PBE0@PBE predicts that K$_{4}$CdSb$_{2}$ (#166) has a calculated smallest valence-to-conduction band gap at the same k-point of 2.020 eV.
PBE0 gives AlBPSb (#156) (at 3 GPa) a calculated smallest valence-to-conduction band gap at the same k-point of 2.802 eV.
Measurements on BN (hexagonal (h-BN), P63/mmc) find a smallest direct gap of 6.4 eV (film, 300 K, photocurrent spectroscopy). GW (G0W0 from PBE) predicts that h-BN (#194) (+2% uniaxial strain along [1-100]) has a calculated smallest valence-to-conduction band gap at the same k-point of 5.013 eV.
Experimentally, unstrained LiF (Fm-3m) has a band gap of 13.6 eV (direct, at zone centre). PBEsol0 gives LiF (-1% biaxial strain in the (111) plane) a calculated smallest valence-to-conduction band gap at the same k-point of 12.23 eV.
PBE0@PBE predicts that W$_{4}$SeTe$_{7}$ (#6) has a calculated smallest valence-to-conduction band gap at the same k-point of 1.785 eV.
HSE06@PBE gives Cs$_{3}$Bi (#225) a calculated smallest valence-to-conduction band gap at the same k-point of 1.210 eV.
vdW-DF-cx gives cubic SrF$_{2}$ (-0.75% biaxial strain in the (110) plane) a calculated smallest valence-to-conduction band gap at the same k-point of 7.151 eV.
GW (G0W0 from PBE) predicts that LiPbI3 (Pm-3m) has a calculated smallest valence-to-conduction band gap at the same k-point of 2.138 eV.
DFT (LDA) predicts that GeSi$_{2}$N$_{4}$ (#6) (+1.5% uniaxial strain along [100]) has a calculated smallest valence-to-conduction band gap at the same k-point of 3.458 eV.
GLLB-SC gives B$_{3}$N$_{2}$As (#119) (+1.6% biaxial strain in the (001) plane) a calculated smallest valence-to-conduction band gap at the same k-point of 1.810 eV.
Experiment gives unstrained AlN (wurtzite, P63mc) a band gap of 6.28 eV (300 K). hybrid DFT (HSE06) predicts that AlN (+2% uniaxial strain along [11-20]) has a calculated smallest valence-to-conduction band gap at the same k-point of 5.385 eV.
PBE0 predicts that layered perovskite Sr$_{2}$TiO$_{4}$ (-1.5% uniaxial strain along [001], other dimensions held) has a calculated smallest valence-to-conduction band gap at the same k-point of 4.411 eV.
Experiment gives GaN (F-43m) a band gap of 3.28 eV (zincblende). GW (G0W0 from PBEsol) gives zincblende GaN a calculated smallest valence-to-conduction band gap at the same k-point of 2.923 eV.
HSE06@PBE gives Al4P3As (P-4m2) (on the lattice of Ga4P3As) a calculated smallest valence-to-conduction band gap at the same k-point of 2.165 eV.
WC predicts that HfTiO$_{4}$ (#7) (on the lattice of HfZrO4) has a calculated smallest valence-to-conduction band gap at the same k-point of 2.834 eV.
As measured, Li3Sb (Fm-3m) has a smallest direct gap of 3.1 eV (film, optical). PBE0 predicts that beta-Li$_{3}$Sb has a calculated smallest valence-to-conduction band gap at the same k-point of 3.949 eV.
In the lab, ZnO (zinc blende, F-43m) at ambient pressure shows a band gap of 3.27 eV. GW (G0W0 from LDA) predicts that ZnO (#216) (at 8 GPa) has a calculated smallest valence-to-conduction band gap at the same k-point of 2.314 eV.
B3LYP predicts that LiAgS2 (Pnnm) has a calculated smallest valence-to-conduction band gap at the same k-point of 1.975 eV.
WC predicts that half-Heusler LuAuSn (on the lattice of ScAuSn) (remark: doubtful: the gap is so narrow that the bands may be crossed or inverted) has a calculated smallest valence-to-conduction band gap at the same k-point of 1.469 eV.
DFT (LDA) predicts that SrGaSnH (#156) has a calculated smallest valence-to-conduction band gap at the same k-point of 0.483 eV.
In experiments on unstrained BaS (NaCl structure, Fm-3m), the smallest direct gap is 3.94 eV (2 K, at X). HSE06@PBE predicts that rocksalt BaS (#225) (-2% biaxial strain in the (001) plane) has a calculated smallest valence-to-conduction band gap at the same k-point of 3.018 eV.
GW (G0W0 from PBE) predicts that rocksalt CaTe (#225) (-1% biaxial strain in the (111) plane) has a calculated smallest valence-to-conduction band gap at the same k-point of 3.880 eV.
MS2 predicts that InScN$_{2}$ (#115) (on the lattice of InGaN2) has a calculated smallest valence-to-conduction band gap at the same k-point of 2.342 eV.
HSE06@PBE predicts that SrAlSiH (P3m1) has a calculated smallest valence-to-conduction band gap at the same k-point of 1.733 eV.
DFT (LDA) gives InAl2P2As (I-4m2) a calculated smallest valence-to-conduction band gap at the same k-point of 1.655 eV.
r2SCAN+rVV10 gives SnSSe (P-3m1) a calculated smallest valence-to-conduction band gap at the same k-point of 1.303 eV.
DFT-PBEsol gives ScAlN$_{2}$ (#156) a calculated smallest valence-to-conduction band gap at the same k-point of 3.047 eV.
Experimentally, BeTe (F-43m) at ambient pressure has a smallest direct gap of 4.2 eV. hybrid DFT (HSE06) predicts that BeTe (F-43m) (at 2 GPa) has a calculated smallest valence-to-conduction band gap at the same k-point of 4.450 eV.
HSE06@PBE predicts that perovskite KZnF$_{3}$ has a calculated smallest valence-to-conduction band gap at the same k-point of 7.899 eV.
Experiment gives La2O3 (C-form, Ia-3) an optical gap of 5.6 eV (film, onset of strong absorption, UV absorption edge). HSE06@PBE gives A-type La$_{2}$O$_{3}$ (at 8 GPa) a calculated smallest valence-to-conduction band gap at the same k-point of 5.732 eV.
PBEsol0 predicts that α-GeTe (#160) (-1% uniaxial strain along [1-100]) has a calculated smallest valence-to-conduction band gap at the same k-point of 1.635 eV.
LDA (VWN) predicts that W3MoSe6Te2 (Pmm2) (+2% uniaxial strain along [001]) has a calculated smallest valence-to-conduction band gap at the same k-point of 0.821 eV.